Simulation summary

AsBaCl (Pnma, orthorhombic) by GGA-PBE → atomic volume 29 A^3/atom
YScAs2 (R-3m) by r2SCAN meta-GGA → net magnetic moment μ 0.0 μB/atom
3C-CSi, +1% (110) biaxial strain by GFN1-xTB (tight binding) → m$_h$* (harmonic average over directions) 0.722 m₀, energy difference ΔE with respect to the unstrained lattice 3.216 meV/atom, direction-averaged in-plane stress σ$_{ip}$ (positive for tension) 4.510 GPa [expt.: unstrained CSi (3C, F-43m): hole mass = 0.45 m_e]
Mg$_2$MoO$_6$V (P2$_1$/c, monoclinic) by r2SCAN meta-GGA → atomic volume 10 A^3/atom
GaNbO$_6$Pb$_2$ (Amm2, orthorhombic), spin-unpolarized by r2SCAN meta-GGA → atomic volume 13 A^3/atom
Cl$_2$Fe (C2/m, monoclinic) by r2SCAN+U → calculated bandgap energy 2.6 eV
4H-Ge by GGA-PBEsol → lattice parameter a 4.007 Å, unit cell dimension c 13.12 Å, density 5.288 g/cm3, mean NN distance 2.452 Å [expt.: a = 3.99, c = 13.107 Å (4-layer polytype, powder X-ray diffraction refinement); Ge (α, Fd-3m): density = 5.32 g/cm³]
GeMg$_2$Rh$_4$Tl (P4/mmm, tetragonal) by r2SCAN meta-GGA → phonon-limited resistivity at room temperature along the most conductive direction (r2SCAN) 6.04 μΩ cm, ρ$_{max}$/ρ$_{min}$ over crystal directions in r2SCAN 1.21, Ziman resistivity ρ$_e$-ph at T = 77 K (r²SCAN) 1.02 μΩ cm, temperature coefficient of resistivity (TCR) due to electron-phonon scattering at room temperature, calculated with r2SCAN 0.36 % per K, Drude scattering time τ at room temperature 43.2 fs, intraband plasma energy at the r2SCAN level 4.21 eV
F$_6$GeHg$_3$S$_2$ (P$\bar{3}$m1, trigonal) by HSE06 hybrid DFT → calculated minimum direct band gap 4.61 eV
CsMg$_4$Sn$_2$ (R$\bar{3}$m, rhombohedral) by r2SCAN meta-GGA → density 3.57 g/cm3, energy relative to competing phases 38 meV/atom, E$_{coh}$ 2.22 eV atom⁻¹, density of states at the Fermi level 0.29 per eV per atom
Si:Te (thickness 7 µm, background doping 6e14 cm⁻³) by VASP (PBE, full mesh) → first defect level above the valence band maximum 0.518 eV, depth of the last level below the conduction band edge 0.352 eV
Mg3CuAu2In3 (P-62m) by r2SCAN meta-GGA → density 8.41 g/cm3, E$_{coh}$ 2.91 eV atom⁻¹, density of states at the Fermi level 0.29 per eV per atom